Be2C (Fm-3m): calculated and measured properties

Thermal expansion at 300 K: calculated: r²SCAN, quasi-harmonic to first order 7.2 10⁻⁶/K; first-order quasi-harmonic phonons in HSE06 (with r²SCAN's k-mesh correction) 6.7 10⁻⁶/K; DFT (PBE) 6.805 10⁻⁶/K; DFT (PBEsol) 6.377 10⁻⁶/K; PET-OMAD-S (machine-learned potential) 7.111 10⁻⁶/K; fully quasi-harmonic phonons in HSE06 (with r²SCAN's k-mesh correction) 6.8 10⁻⁶/K; PBEsol, quasi-harmonic to first order 7 10⁻⁶/K; r²SCAN, fully quasi-harmonic 7.4 10⁻⁶/K | expt.: 10.1 10⁻⁶/K (ceramic, 298 to 872 K, 2-12 wt% impurities or additions, over 90% dense); 10.5 10⁻⁶/K (cubic)
Lattice constant a: calculated: SCAN 4.315 Å; r²SCAN+D3 4.296 Å; B3LYP 4.318 Å; PBE0 4.306 Å; r²SCAN0 4.304 Å; MS2 4.307 Å; rev-vdW-DF2 4.32 Å; optB88-vdW 4.323 Å; HSE06 hybrid DFT 4.306 Å; r²SCAN+D4 4.311 Å; r2SCAN meta-GGA 4.321 Å; DFT (PBE) 4.328 Å; DFT-LDA 4.268 Å; DFT (PBEsol) 4.313 Å | expt.: 4.34 Å (CaF2 type); 4.35 Å (CaF2 type)
Density: calculated: r2SCAN meta-GGA 2.47 g/cm³; DFT (PBEsol) 2.486 g/cm³; HSE06+D3 2.59 g/cm³; r²SCAN+rVV10 2.48 g/cm³; DFT-LDA 2.57 g/cm³; HSE06 hybrid DFT 2.5 g/cm³; DFT (PBE) 2.46 g/cm³ | expt.: 2.42 g/cm³; 2.44 g/cm³ (ceramic, true specific gravity); 2.4 g/cm³
Young's modulus: calculated: SG4 517.7 GPa; r²SCAN+D4 532 GPa; SCAN 533 GPa; DFT (PBEsol) 514 GPa; vdW-DF3-opt2 511 GPa; HSE06 hybrid DFT 536.1 GPa; r2SCAN meta-GGA 523.6 GPa; PBE+D3 543 GPa; PBE0 538 GPa; DFT (PBE) 501 GPa; revPBE 484 GPa; DFT-LDA 535.9 GPa; r²SCAN0 548 GPa; revPBE+D3 571 GPa | expt.: 314.4 GPa (CaF2 type); 340 GPa (ceramic, sintered)
Lattice thermal conductivity at 300 K: calculated: DFT (PBEsol) 111.4 W/(m K); Boltzmann equation in r²SCAN 108.9 W/(m K); PET-OMAD-S (machine-learned potential) 106 W/(m K); PET-OMat-S (machine-learned potential) 107.3 W/(m K); r2SCAN meta-GGA 110 W/(m K); Boltzmann equation in r²SCAN+rVV10 111 W/(m K) | expt.: 21 W/(m K) (thermal conductivity, CaF2 type); 0.209 W/(cm K), or 20.9 W/(m K) (thermal conductivity, 298 to 898 K)
Poisson's ratio: calculated: DFT (PBEsol) 0.084; optB88-vdW 0.087; WC 0.091; PBE0 0.08; PET-OMAD-S (machine-learned potential) 0.094; HSE06 hybrid DFT 0.08; rVV10 0.089; DFT (PBE) 0.087; revPBE 0.087; r2SCAN meta-GGA 0.079; HSE06+D3 0.071; AM05 0.084; DFT-LDA 0.084; BLYP 0.093 | expt.: 0.1
Volume: calculated: PBE0 6.65 Å³/atom; PET-MAD (a learned potential that was trained on r²SCAN), at its own relaxed structure and not DFT's 6.75 Å³/atom; SevenNet-l3i5 (machine-learned potential) 6.755 Å³/atom; r²SCANh 6.69 Å³/atom; HSE06+D3 6.42 Å³/atom; optB88-vdW 6.73 Å³/atom; DFT-LDA 6.48 Å³/atom; PET-OMAD-S+D3(BJ) (machine-learned potential) 6.502 Å³/atom; r²SCAN+D4 6.68 Å³/atom; HSE06 hybrid DFT 6.654 Å³/atom; B3LYP 6.71 Å³/atom; r2SCAN meta-GGA 6.723 Å³/atom; PBE+D3 6.51 Å³/atom; DFT (PBEsol) 6.675 Å³/atom | expt.: 6.77 Å³/atom (diffraction)
Formation energy: calculated: BEEF-vdW, with its ensemble's spread -0.212 eV/atom; HSE06 hybrid DFT -0.296 eV/atom; DFT (PBE) -0.233 eV/atom; r2SCAN meta-GGA -0.289 eV/atom; PET-MAD-S 1.6 (machine-learned potential) -0.318 eV/atom; DFT-LDA -0.301 eV/atom; r²SCAN+D4 -0.299 eV/atom; DFT (PBEsol) -0.259 eV/atom; PBE+D3 -0.26 eV/atom; MS2 -0.263 eV/atom; PBE0 -0.292 eV/atom; RPA@r²SCAN -0.364 eV/atom; BEEF-vdW -0.212 eV/atom; r²SCAN-L -0.226 eV/atom | expt.: -28 kcal/mol, or -0.405 eV/atom (formation enthalpy, 298 K); -117 kJ/mol, or -0.4042 eV/atom (formation enthalpy, 298 K, solution calorimetry in hydrochloric acid)
Entropy at 300 K: calculated: DFT (PBEsol) 18.62 J/(K mol Be2C); DFT (PBE) 19.51 J/(K mol Be2C); PET-OMAD-S (machine-learned potential) 19.28 J/(K mol Be2C) | expt.: 16.3 J/(mol K) (standard entropy, 298 K); 16 J/(mol K) (standard entropy, cubic); 3.9 cal/(mol K) (standard entropy, 298 K)
Heat capacity at 300 K: calculated: r²SCAN, quasi-harmonic to first order, at constant pressure 39 J/(K mol Be2C); first-order quasi-harmonic phonons in HSE06 (with r²SCAN's k-mesh correction) 38.1 J/(K mol Be2C); DFT (PBE) 39.03 J/(K mol Be2C); PET-OMAD-S (machine-learned potential) 38.79 J/(K mol Be2C); DFT (PBEsol) 37.95 J/(K mol Be2C); PBEsol, quasi-harmonic to first order, at constant pressure, with the electrons' part, if any 39 J/(K mol Be2C) | expt.: 41.97 J/(mol K) (heat capacity, CaF2 type)